Calculated properties

compound	system	functional	remark	calculated optical gap [eV]	experiment
calomel (mercury monochloride)	r2SCAN+rVV10 optimized structure	r2SCAN+rVV10 with independent particles and HSE06's gap, where absorption reaches 1 per μm	by direct transitions alone, 0.63 eV above the indirect gap	3.93	band gap 3.5 eV
sulvanite copper niobium selenide	single point on the r2SCAN geometry	r2SCAN with independent particles and HSE06's gap, where absorption reaches 1 per μm	by direct transitions alone, 0.59 eV above the indirect gap	2.79	band gap 2.14 eV (powder, optical absorption)